PtBaGeO6 (P312, #149) by DFT-r2SCAN => Pugh's ductility index (B/G) 2.54, longitudinal acoustic velocity 4.95 km s⁻¹, shear sound velocity 2.51 km s⁻¹, average sound speed v_avg 2.82 km s⁻¹, Debye characteristic temperature 343 K, minimum lattice thermal conductivity κ_min 0.93 W m-1 K-1
Sr2RhPdAl4 (Amm2) by DFT-r2SCAN (remark: metallic, and in good metals electrons carry most of the heat) => Pugh's ductility index (B/G) 1.61, longitudinal acoustic velocity 4.81 km s⁻¹, shear sound velocity 2.81 km s⁻¹, average sound speed v_avg 3.11 km s⁻¹, Debye characteristic temperature 329 K, minimum lattice thermal conductivity κ_min 0.73 W m-1 K-1
SrAuSe2O6 (C2/c, #15) by DFT-r2SCAN => Pugh's ductility index (B/G) 2.99, longitudinal acoustic velocity 3.54 km s⁻¹, shear sound velocity 1.70 km s⁻¹, average sound speed v_avg 1.91 km s⁻¹, Debye characteristic temperature 223 K, minimum lattice thermal conductivity κ_min 0.59 W m-1 K-1
Sr2Cu3Ga4Al (P-4m2) by DFT-r2SCAN (remark: metallic, and in good metals electrons carry most of the heat) => Pugh's ductility index (B/G) 1.86, longitudinal acoustic velocity 4.54 km s⁻¹, shear sound velocity 2.54 km s⁻¹, average sound speed v_avg 2.83 km s⁻¹, Debye characteristic temperature 314 K, minimum lattice thermal conductivity κ_min 0.75 W m-1 K-1
C10H22O2 (P21/c) by r2SCAN+rVV10 => Pugh's ductility index (B/G) 1.89, longitudinal acoustic velocity 4.52 km s⁻¹, shear sound velocity 2.52 km s⁻¹, average sound speed v_avg 2.81 km s⁻¹, Debye characteristic temperature 435 K, minimum lattice thermal conductivity κ_min 1.4 W m-1 K-1
Ta2CTe2 (P-3m1) by r2SCAN+rVV10 (remark: metallic, and in good metals electrons carry most of the heat) => Pugh's ductility index (B/G) 1.29, longitudinal acoustic velocity 3.52 km s⁻¹, shear sound velocity 2.17 km s⁻¹, average sound speed v_avg 2.39 km s⁻¹, Debye characteristic temperature 264 K, minimum lattice thermal conductivity κ_min 0.60 W m-1 K-1
In4Sb3P (Pmm2) by r2SCAN+rVV10 => Pugh's ductility index (B/G) 2.06, longitudinal acoustic velocity 3.88 km s⁻¹, shear sound velocity 2.10 km s⁻¹, average sound speed v_avg 2.35 km s⁻¹, Debye characteristic temperature 220 K, minimum lattice thermal conductivity κ_min 0.44 W m-1 K-1
C6H4N2S2 (P2_1/c, #14) by r2SCAN+rVV10 => Pugh's ductility index (B/G) 2.19, longitudinal acoustic velocity 3.74 km s⁻¹, shear sound velocity 1.99 km s⁻¹, average sound speed v_avg 2.22 km s⁻¹, Debye characteristic temperature 290 K, minimum lattice thermal conductivity κ_min 0.83 W m-1 K-1
IrMnCa2O6 (P2_1/c, #14) by r2SCAN+U => Pugh's ductility index (B/G) 2.35, longitudinal acoustic velocity 5.88 km s⁻¹, shear sound velocity 3.07 km s⁻¹, average sound speed v_avg 3.43 km s⁻¹, Debye characteristic temperature 455 K, minimum lattice thermal conductivity κ_min 1.3 W m-1 K-1
Ni2YCaGe4 (Amm2, #38) by DFT-r2SCAN (remark: metallic, and in good metals electrons carry most of the heat) => Pugh's ductility index (B/G) 2.03, longitudinal acoustic velocity 5.07 km s⁻¹, shear sound velocity 2.76 km s⁻¹, average sound speed v_avg 3.08 km s⁻¹, Debye characteristic temperature 351 K, minimum lattice thermal conductivity κ_min 0.86 W m-1 K-1
Au2Pd6B (Fm-3m, #225) by DFT-r2SCAN (remark: metallic, and in good metals electrons carry most of the heat) => Pugh's ductility index (B/G) 4.10, longitudinal acoustic velocity 4.19 km s⁻¹, shear sound velocity 1.80 km s⁻¹, average sound speed v_avg 2.03 km s⁻¹, Debye characteristic temperature 247 K, minimum lattice thermal conductivity κ_min 0.72 W m-1 K-1
BaPb3 (R-3m) by DFT-r2SCAN (remark: metallic, and in good metals electrons carry most of the heat) => Pugh's ductility index (B/G) 1.95, longitudinal acoustic velocity 2.43 km s⁻¹, shear sound velocity 1.34 km s⁻¹, average sound speed v_avg 1.49 km s⁻¹, Debye characteristic temperature 137 K, minimum lattice thermal conductivity κ_min 0.27 W m-1 K-1 [lab value: Debye temperature 133 K (single crystal, calorimetric, low-temperature Cp/T against T^2 fit)]
CoPSe (Pbca, #61) by DFT-r2SCAN => Pugh's ductility index (B/G) 1.22, longitudinal acoustic velocity 6.74 km s⁻¹, shear sound velocity 4.22 km s⁻¹, average sound speed v_avg 4.65 km s⁻¹, Debye characteristic temperature 565 K, minimum lattice thermal conductivity κ_min 1.4 W m-1 K-1
Cu4ScY5 (P4/mmm, #123) by DFT-r2SCAN (remark: metallic, and in good metals electrons carry most of the heat) => Pugh's ductility index (B/G) 1.83, longitudinal acoustic velocity 4.56 km s⁻¹, shear sound velocity 2.56 km s⁻¹, average sound speed v_avg 2.85 km s⁻¹, Debye characteristic temperature 300 K, minimum lattice thermal conductivity κ_min 0.67 W m-1 K-1
CrAl3Mg2S8 (R-3m, #166) by DFT-r2SCAN => Pugh's ductility index (B/G) 2.22, longitudinal acoustic velocity 7.12 km s⁻¹, shear sound velocity 3.78 km s⁻¹, average sound speed v_avg 4.22 km s⁻¹, Debye characteristic temperature 472 K, minimum lattice thermal conductivity κ_min 1.2 W m-1 K-1
ZnAu6Ni (P4/mmm, #123) by DFT-r2SCAN (remark: metallic, and in good metals electrons carry most of the heat) => Pugh's ductility index (B/G) 5.76, longitudinal acoustic velocity 3.38 km s⁻¹, shear sound velocity 1.27 km s⁻¹, average sound speed v_avg 1.44 km s⁻¹, Debye characteristic temperature 169 K, minimum lattice thermal conductivity κ_min 0.51 W m-1 K-1
Ba4AuZn3 (Pmm2) by DFT-r2SCAN (remark: metallic, and in good metals electrons carry most of the heat) => Pugh's ductility index (B/G) 5.13, longitudinal acoustic velocity 2.31 km s⁻¹, shear sound velocity 0.91 km s⁻¹, average sound speed v_avg 1.03 km s⁻¹, Debye characteristic temperature 94 K, minimum lattice thermal conductivity κ_min 0.22 W m-1 K-1
Bi2AsSe (R-3m) by r2SCAN+rVV10 (remark: metallic, and in good metals electrons carry most of the heat) => Pugh's ductility index (B/G) 4.97, longitudinal acoustic velocity 3.13 km s⁻¹, shear sound velocity 1.25 km s⁻¹, average sound speed v_avg 1.41 km s⁻¹, Debye characteristic temperature 140 K, minimum lattice thermal conductivity κ_min 0.35 W m-1 K-1
AgPdZrHf (P4mm, #99) by DFT-r2SCAN (remark: metallic, and in good metals electrons carry most of the heat) => Pugh's ductility index (B/G) 2.27, longitudinal acoustic velocity 4.42 km s⁻¹, shear sound velocity 2.33 km s⁻¹, average sound speed v_avg 2.61 km s⁻¹, Debye characteristic temperature 291 K, minimum lattice thermal conductivity κ_min 0.71 W m-1 K-1
η-Fe3Mo3N (Fd-3m, #227) by DFT-r2SCAN (remark: metallic, and in good metals electrons carry most of the heat) => Pugh's ductility index (B/G) 1.99, longitudinal acoustic velocity 6.50 km s⁻¹, shear sound velocity 3.57 km s⁻¹, average sound speed v_avg 3.98 km s⁻¹, Debye characteristic temperature 512 K, minimum lattice thermal conductivity κ_min 1.4 W m-1 K-1
RuSnFeO6 (P4_2nm, #102) by r2SCAN+U => Pugh's ductility index (B/G) 2.27, longitudinal acoustic velocity 7.36 km s⁻¹, shear sound velocity 3.88 km s⁻¹, average sound speed v_avg 4.33 km s⁻¹, Debye characteristic temperature 579 K, minimum lattice thermal conductivity κ_min 1.7 W m-1 K-1
C16H16N2O4Zn (P2/c, #13) by r2SCAN+rVV10 => Pugh's ductility index (B/G) 3.97, longitudinal acoustic velocity 3.28 km s⁻¹, shear sound velocity 1.43 km s⁻¹, average sound speed v_avg 1.61 km s⁻¹, Debye characteristic temperature 221 K, minimum lattice thermal conductivity κ_min 0.73 W m-1 K-1
ZnRhBa2 (P6_3/mmc, #194) by r2SCAN+rVV10 (remark: metallic, and in good metals electrons carry most of the heat) => Pugh's ductility index (B/G) 4.18, longitudinal acoustic velocity 2.36 km s⁻¹, shear sound velocity 1.00 km s⁻¹, average sound speed v_avg 1.13 km s⁻¹, Debye characteristic temperature 102 K, minimum lattice thermal conductivity κ_min 0.22 W m-1 K-1
huntite-type TbAl3B4O12 by DFT-r2SCAN => Pugh's ductility index (B/G) 2.28, longitudinal acoustic velocity 8.64 km s⁻¹, shear sound velocity 4.55 km s⁻¹, average sound speed v_avg 5.08 km s⁻¹, Debye characteristic temperature 727 K, minimum lattice thermal conductivity κ_min 2.3 W m-1 K-1
Ni2ZrY (P2_1/m, #11) by DFT-r2SCAN (remark: metallic, and in good metals electrons carry most of the heat) => Pugh's ductility index (B/G) 3.53, longitudinal acoustic velocity 4.64 km s⁻¹, shear sound velocity 2.11 km s⁻¹, average sound speed v_avg 2.37 km s⁻¹, Debye characteristic temperature 269 K, minimum lattice thermal conductivity κ_min 0.71 W m-1 K-1
Ga2Zn5Ag4 (P2/m, #10) by DFT-r2SCAN (remark: metallic, and in good metals electrons carry most of the heat) => Pugh's ductility index (B/G) 3.06, longitudinal acoustic velocity 3.91 km s⁻¹, shear sound velocity 1.87 km s⁻¹, average sound speed v_avg 2.10 km s⁻¹, Debye characteristic temperature 249 K, minimum lattice thermal conductivity κ_min 0.67 W m-1 K-1
LaMg4Ag2 (Cmmm) by DFT-r2SCAN (remark: metallic, and in good metals electrons carry most of the heat) => Pugh's ductility index (B/G) 2.61, longitudinal acoustic velocity 4.10 km s⁻¹, shear sound velocity 2.06 km s⁻¹, average sound speed v_avg 2.31 km s⁻¹, Debye characteristic temperature 240 K, minimum lattice thermal conductivity κ_min 0.56 W m-1 K-1
Y5Ag2 (C2/c) by DFT-r2SCAN (remark: metallic, and in good metals electrons carry most of the heat) => Pugh's ductility index (B/G) 2.50, longitudinal acoustic velocity 3.71 km s⁻¹, shear sound velocity 1.90 km s⁻¹, average sound speed v_avg 2.13 km s⁻¹, Debye characteristic temperature 206 K, minimum lattice thermal conductivity κ_min 0.45 W m-1 K-1
AgYSe2 (P2_12_12_1, #19) by DFT-r2SCAN => Pugh's ductility index (B/G) 2.35, longitudinal acoustic velocity 3.89 km s⁻¹, shear sound velocity 2.02 km s⁻¹, average sound speed v_avg 2.26 km s⁻¹, Debye characteristic temperature 231 K, minimum lattice thermal conductivity κ_min 0.52 W m-1 K-1
Pd4W (R-3m, #166) by DFT-r2SCAN (remark: metallic, and in good metals electrons carry most of the heat) => Pugh's ductility index (B/G) 6.90, longitudinal acoustic velocity 4.31 km s⁻¹, shear sound velocity 1.50 km s⁻¹, average sound speed v_avg 1.71 km s⁻¹, Debye characteristic temperature 206 K, minimum lattice thermal conductivity κ_min 0.67 W m-1 K-1
Ba2Mg3InGe4 (P-4m2) by DFT-r2SCAN (remark: metallic, and in good metals electrons carry most of the heat) => Pugh's ductility index (B/G) 1.60, longitudinal acoustic velocity 4.20 km s⁻¹, shear sound velocity 2.45 km s⁻¹, average sound speed v_avg 2.72 km s⁻¹, Debye characteristic temperature 276 K, minimum lattice thermal conductivity κ_min 0.59 W m-1 K-1
CuCo (P3m1, #156) by DFT-r2SCAN (remark: metallic, and in good metals electrons carry most of the heat) => Pugh's ductility index (B/G) 2.46, longitudinal acoustic velocity 5.59 km s⁻¹, shear sound velocity 2.87 km s⁻¹, average sound speed v_avg 3.22 km s⁻¹, Debye characteristic temperature 429 K, minimum lattice thermal conductivity κ_min 1.3 W m-1 K-1